Calculated properties

HSE06 predicts that the sodium chromium fluoride NaCrF6 (space group Pnma) has a theoretical band gap of 2.90 eV.
r²SCAN gives GaAl2As2Sb (space group I-4m2) (+1.5% axial strain in the [100] direction) a theoretical band gap of 1.19 eV.
r²SCAN predicts that the (131) surface of Mo2B3 (space group Cmcm) (ending in B over MoB, B and Mo) has an outer atoms move out from slab middle (B) of -0.08 Å.
r2SCAN with spin–orbit coupling predicts that pyrochlore Mn2Sc2O7 has a spin magnetisation of 0.63 T.
PBEsol predicts that Nb4Ni4Si3Ge (space group I4mm) has a longitudinal speed of sound in a polycrystal of 6.731 km/s, a transverse speed of sound in a polycrystal of 3.652 km/s and an elastic Debye temperature of 509.6 K.
optB88-vdW gives ScTi4Tl5 intermetallic (space group P4/mmm) a magnetic moment of 0.00 μB per atom.
r²SCAN predicts that L21 Ni2ZrGa has a vibrational free energy (50 K) of 27 meV/atom, a vibrational free energy (100 K) of 22 meV/atom, a vibrational free energy (200 K) of 0.0 meV/atom, a vibrational free energy (298 K) of -33 meV/atom, a vibrational free energy (600 K) of -177 meV/atom and a vibrational free energy (1000 K) of -428 meV/atom.
r²SCAN gives LiCa3PtO6 (space group R-3c) a mean Bader charge (Li) of 0.90 e, a mean Bader charge (Ca) of 1.59 e, a mean Bader charge (Pt) of 1.69 e and a mean Bader charge (O) of -1.23 e.
r2SCAN+rVV10 shifted to the HSE06 gap gives the rubidium samarium thulium selenide Rb4SmTm3Se8 (space group R-3m) (remark: 4f levels left out) a theoretical onset above band gap of 0.73 eV, an onset of direct absorption at 10 per μm of 3.56 eV, a direct absorption at 589 nm of 0.00 per μm and an efficiency of an ideal solar cell 0.5 μm thick by direct absorption of 2.1 %.
HSE06 predicts that IrCd2 intermetallic (space group Fm-3m) has a theoretical band gap of 0.00 eV.
GW (G₀W₀@r2SCAN) predicts that cubic BaSnO3 (space group Pm-3m) has a theoretical least direct gap of 3.43 eV, a quasiparticle weight at valence top of 0.77, a quasiparticle weight at conduction bottom of 0.84, a theoretical band gap with spin-orbit coupling of 2.97 eV and a theoretical least direct gap with spin-orbit coupling of 3.38 eV. As measured, BaSnO3 (Pm-3m) has a smallest direct gap of 3.1 eV (cubic perovskite, single crystal, optical transmission) and a band gap of 3.0 eV (cubic perovskite, indirect, approximate).
r²SCAN predicts that VZn15 intermetallic (space group P-6m2) has a states at the Fermi level per eV per atom of its element (V 3d) of 0.97 and a states at the Fermi level per eV per atom of its element (Zn 3d) of 0.007.
SOGGA gives a (100) slab of tantalum aluminum silicide Ta4AlSi (space group I422) (6.2 Å thick film) a work function of 3.92 eV.
r²SCAN predicts that a-HfSiO4 with a PtSi3 metal gate (remark: a learned potential made the glass; this method failed a lab check: effective work function on HfO₂) has an effective work function of 4.255 eV.
r²SCAN predicts that Cu2Sc2Ge4O13 (space group P21/m) has a bulk modulus of 88 GPa.
HSE06+BSE gives Ge4OF6 (space group R3) a binding energy of the lowest direct exciton of 1.263 eV, an energy of the lowest bright exciton of 3.968 eV and a refractive index at 589 nm with excitons of 1.945.